Calculated properties

According to r2SCAN with HSE06 band edges, the point defect H_i in rutile magnesium fluoride [P42/mnm] (remark: further charges may be stable) has a zero phonon line (hole capture at charge -1) of 6.64 eV, a relaxation energy (hole capture at charge -1) of 2.98 eV, a mean phonon energy (hole capture at charge -1) of 49 meV, a lower bound on the Huang Rhys factor (hole capture at charge -1) of 60.8, a classical barrier to nonradiative capture (hole capture at charge -1) of 1.13 eV and an emission peak if radiative (hole capture at charge -1) of 3.67 eV.

According to DFT (r2SCAN), monoclinic ReLi5O6 [C2/m] has a shear modulus of 69.4 GPa, a Young's modulus of 167 GPa, a Poisson ratio of 0.20, a density of 5.14 g/cm³, a hydrostatic bulk modulus of 93.4 GPa and a universal anisotropy index of 0.62.

At the DFT (r2SCAN) level, Y2ZnSi2 [P4/mbm] shows a unscreened plasma energy of free electrons of 2.88 eV, a least unscreened plasma energy over polarisations of 2.68 eV, a lowest plasmon of 14.98 eV, a sunlight absorbed by an opaque piece of 49 %, a daylight through a 10 nm film of 23 % and a width of hyperbolic range of 0.00 eV.

At the r2SCAN+rVV10 shifted to the HSE06 gap level, CsTe4 [P21/c] shows a refractive index at 589 nm (along b) of 3.22, a refractive index at 589 nm (at 25° from a) of 3.78 and a refractive index at 589 nm (at 29° from c) of 5.22.

At the DFT (r2SCAN) level, monoclinic PtPd5Mn4 [C2/m] shows a log moment slope with log volume of 0.37 and a hydrostatic bulk modulus of 154 GPa.

At the r2SCAN+rVV10 level, orthorhombic Ga2Y7Te2 [Imm2] (remark: the magnetic order is undecided) shows a largest atomic moment of 0.21 μB, a magnetisation of 0.00 T, a size of the spin polarisation at Fermi level of 0.00 % and a lead of parallel spins over the best other order of -3 meV per magnetic atom.

According to PBE0, tetragonal In3AuP2Te2 [P-4m2] (remark: doubtful: the run may have ended in a false, metastable or unconverged electronic or spin state) has a calculated band gap of 0.00 eV.

According to GW (G0W0 from r2SCAN), tetragonal Cu2FeSnSe4 (CFTSe) [I-42m] has a quasiparticle weight at valence top of 0.59 and a quasiparticle weight at conduction bottom of 0.71.

At the DFT (r2SCAN) level, monoclinic TiGd4O4Se4 [C2/m] shows a nearest neighbours (Ti–O) of 1.90 Å, a nearest neighbours (Gd–O) of 2.25 Å, a nearest neighbours (Ti–Se) of 2.64 Å and a nearest neighbours (Gd–Se) of 3.04 Å.

At the r2SCAN+rVV10 level, orthorhombic VAgRb2Se4 [Fddd] shows a rms displacement at 298 K (Rb, a) of 0.200 Å, a rms displacement at 298 K (Rb, b) of 0.189 Å, a rms displacement at 298 K (Rb, c) of 0.157 Å, a rms displacement at 298 K (Ag, a) of 0.114 Å, a rms displacement at 298 K (Ag, b) of 0.177 Å and a rms displacement at 298 K (Ag, c) of 0.213 Å.

According to r2SCAN+rVV10, orthorhombic zinc monoarsenide has a lattice thermal conductivity in its best direction at 300 K by the Boltzmann equation in r2SCAN of 3.77 W/(m K).

According to optB88-vdW, hexagonal InAuTi4N2 [P-6m2] has a calculated band gap of 0.00 eV.

At the HSE06+D3 level, PbCl2-type thorium disulfide [Pnma] shows a lattice constant a of 7.170 Å, a lattice constant b of 4.213 Å and a lattice constant c of 8.520 Å. Experiment gives it a = 7.267, b = 4.273, c = 8.615 Å (diffraction, on the paper's own axes).

According to DFT (r2SCAN), Mn2RuO6 [P42/mnm] has a volume of 9.7 Å³ per atom.

According to DFT (r2SCAN), YGeF7 [P21/c] (at 600 K) has a frequency below which heat is carried (50%) of 53 cm-1 and a frequency below which heat is carried (90%) of 197 cm-1.

At the HSE06 + spin-orbit coupling level, the MgSe0.8125S0.1875/Mg0.4375Hg0.5625S heterojunction on Mg0.4375Hg0.5625S(001) shows an electron barrier from the first layer into the second of -1.423 eV, a hole barrier from the first layer into the second of -0.390 eV, a calculated first layer's gap of 3.613 eV and a calculated second layer's gap of 1.801 eV.